SrMgIn2Ga2 (space group P-3m1) was studied in LDA, where its density of states within about 0.2 eV of the Fermi level equals 0.478 states/eV per atom. cubic AlNb$_{2}$Mo (space group Fm$\bar{3}$m, #225) was studied in LDA, where its density of states within about 0.2 eV of the Fermi level equals 1.044 states/eV per atom, its mean Fermi velocity equals 3.204 10⁵ m/s and its energy relative to the Immm structure equals 65.23 meV/atom. monoclinic Sn$_{2}$Ge$_{3}$C (space group Cm, #8) was studied in vdW-DF3-opt2, where its density of states within about 0.2 eV of the Fermi level equals 0.067 states/eV per atom. Within r²SCAN, antiperovskite Fe$_{3}$CuN is found to have a density of states within about 0.2 eV of the Fermi level of 0.657 states/eV per atom, a spin polarisation near the Fermi level of -76.03 %, a shear modulus (Hill average) of 48.29 GPa, a Young's modulus (Hill average) of 133.8 GPa, an elastic constant C11 of 320.7 GPa and an elastic constant C12 of 130.2 GPa. Within BEEF-vdW, the (110) surface of ZrTi2Fe3 (space group P4/mmm) (6.3 Å film) (remark: doubtful) is found to have a density of states within about 0.2 eV of the Fermi level of 1.042 states/eV per atom, a spin polarisation near the Fermi level of -44.99 % and a largest spin moment on one atom of 1.558 μB. tetragonal TaCu$_{2}$Zn$_{3}$ (space group P4/mmm, #123) was studied in WC, where its density of states within about 0.2 eV of the Fermi level equals 0.374 states/eV per atom. hexagonal Hf$_{6}$ZnBi$_{2}$ (space group P$\bar{6}$2m, #189) was studied in LDA, where its density of states within about 0.2 eV of the Fermi level equals 0.455 states/eV per atom. V (space group Im-3m) was studied in AM05, where its density of states within about 0.2 eV of the Fermi level equals 1.737 states/eV per atom, its mean Fermi velocity equals 4.064 10⁵ m/s, its Drude plasma energy (mean over directions) equals 8.415 eV and its resistivity times mean free path, ρλ (mean over directions) equals 3.382 10⁻¹⁶ Ω m². Experiment gives it a plasma energy of 4.9 eV (295 K, Drude fit). Within PBEsol, cubic Ti$_{6}$In$_{2}$N (space group Fm$\bar{3}$m, #225) is found to have a density of states within about 0.2 eV of the Fermi level of 1.469 states/eV per atom, an elastic constant C11 of 136.3 GPa, an elastic constant C12 of 141.3 GPa and an elastic constant C44 of 79.67 GPa. BaTeSe2 (space group P4mm) was studied in PBEsol (remark: doubtful: the k-points may have missed a band edge, or a crossing of bands), where its density of states within about 0.2 eV of the Fermi level equals 0.025 states/eV per atom. Within rev-vdW-DF2+SOC, tetragonal RbCoSe$_{2}$ (space group I$\bar{4}$m2, #119) is found to have a density of states within about 0.2 eV of the Fermi level of 0.937 states/eV per atom. Within PBEsol, monoclinic Mo$_{2}$As$_{2}$P (space group Cm, #8) is found to have a density of states within about 0.2 eV of the Fermi level of 0.282 states/eV per atom. The (010) surface of Pt6NiZn2 (space group Fmmm) (11.2 Å film) was studied in r²SCAN, where its density of states within about 0.2 eV of the Fermi level equals 0.723 states/eV per atom, its spin polarisation near the Fermi level equals -34.32 % and its largest spin moment on one atom equals 1.104 μB. Within rev-vdW-DF2, a sheet of NbTe3 (space group Cmcm) (1 layer) is found to have a density of states within about 0.2 eV of the Fermi level of 0.541 states/eV per atom. Within HSE06, Heusler TiRu2Al (space group Fm-3m) is found to have a density of states within about 0.2 eV of the Fermi level of 0.700 states/eV per atom and a mean Fermi velocity of 4.057 10⁵ m/s. orthorhombic HgZnSeTe (space group Pmn2$_{1}$, #31) (uniaxially strained by +1% along [100]) was studied in MS-B86bl, where its density of states within about 0.2 eV of the Fermi level equals 0.021 states/eV per atom. Within optB88-vdW, rhombohedral BaRh$_{2}$In (space group R$\bar{3}$m, #166) is found to have a density of states within about 0.2 eV of the Fermi level of 0.793 states/eV per atom and a mean Fermi velocity of 3.447 10⁵ m/s. Within PBEsol, tetragonal CaPdSiN (space group P4/nmm, #129) (remark: doubtful: the k-mesh, or the interpolation on it, may be too coarse) is found to have a density of states within about 0.2 eV of the Fermi level of 0.166 states/eV per atom. orthorhombic TiMo$_{2}$Ru (space group Immm, #71) (constrained to the TiV$_{2}$Ru lattice) was studied in SOGGA, where its density of states within about 0.2 eV of the Fermi level equals 0.599 states/eV per atom and its mean Fermi velocity equals 6.115 10⁵ m/s. trigonal CoCuIn$_{3}$(11$\bar{2}$0) surface (space group P3m1, #156) (d$_{slab}$ = 8.8 Å) was studied in PBEsol, where its density of states within about 0.2 eV of the Fermi level equals 0.557 states/eV per atom. tetragonal IrNi$_{4}$Zn$_{5}$ (space group P4/mmm, #123) was studied in r²SCAN, where its density of states within about 0.2 eV of the Fermi level equals 0.401 states/eV per atom. Within r2SCAN-L, monoclinic lead dioxide (space group C2/m, #12) (uniaxially strained by +1% along [010]) is found to have a density of states within about 0.2 eV of the Fermi level of 0.158 states/eV per atom. Within HSE06, rhombohedral MgSn$_{2}$ (space group R32, #155) (constrained to the MgIn$_{2}$ lattice) (remark: doubtful) is found to have a density of states within about 0.2 eV of the Fermi level of 0.445 states/eV per atom. rhombohedral Ba$_{2}$RhPd (space group R3m, #160) (uniaxially strained by +1.5% along [1$\bar{1}$00]) was studied in PBEsol, where its density of states within about 0.2 eV of the Fermi level equals 0.701 states/eV per atom, its mean Fermi velocity equals 2.568 10⁵ m/s, its energy relative to the unstrained cell equals 1.191 meV/atom and its uniaxial stress, positive in tension equals 0.688 GPa. Within EV93, rhombohedral zirconium diselenide (space group R$\bar{3}$m, #166) (constrained to the ZrS$_{2}$ lattice) is found to have a density of states within about 0.2 eV of the Fermi level of 0.080 states/eV per atom. Within PBEsol, AlB2-type HfB2 (space group P6/mmm) is found to have a density of states within about 0.2 eV of the Fermi level of 0.104 states/eV per atom. MgYAu2 (space group P4/mmm) was studied in r²SCAN, where its density of states within about 0.2 eV of the Fermi level equals 0.449 states/eV per atom, its mean Fermi velocity equals 7.558 10⁵ m/s, its shear modulus (Hill average) equals 32.08 GPa, its Young's modulus (Hill average) equals 85.67 GPa, its energy relative to the P63/mmc structure equals 60.60 meV/atom and its Poisson's ratio (Hill average) equals 0.335. rhombohedral Si$_{5}$CSn$_{4}$ (space group R3m, #160) (+1% biaxial strain in (11$\bar{2}$0), no Poisson relaxation) was studied in optPBE-vdW, where its density of states within about 0.2 eV of the Fermi level equals 0.080 states/eV per atom. Within r²SCAN, cubic CrAg$_{3}$ (space group Pm$\bar{3}$m, #221) is found to have a density of states within about 0.2 eV of the Fermi level of 0.280 states/eV per atom, a mean Fermi velocity of 8.797 10⁵ m/s, a spin polarisation near the Fermi level of -26.37 %, a shear modulus (Hill average) of 32.32 GPa, a Young's modulus (Hill average) of 87.38 GPa and an elastic constant C11 of 122.5 GPa. orthorhombic CaYIr$_{2}$Ga (space group Imm2, #44) ([001], [100] shear strain component = +1.5%) was studied in OFR2, where its density of states within about 0.2 eV of the Fermi level equals 0.534 states/eV per atom, its energy relative to the unstrained cell equals 0.756 meV/atom and its shear stress equals 0.717 GPa. Within PBEsol, orthorhombic La$_{4}$PdAg$_{3}$ (space group Pmm2, #25) is found to have a density of states within about 0.2 eV of the Fermi level of 0.987 states/eV per atom. Within r²SCAN, hexagonal molybdenum phosphide is found to have a density of states within about 0.2 eV of the Fermi level of 0.376 states/eV per atom, a mean Fermi velocity of 6.352 10⁵ m/s, a Drude plasma energy (mean over directions) of 5.530 eV, a Drude plasma energy (in the basal plane) of 5.221 eV, a Drude plasma energy (along c) of 6.100 eV and a resistivity times mean free path, ρλ (mean over directions) of 11.37 10⁻¹⁶ Ω m².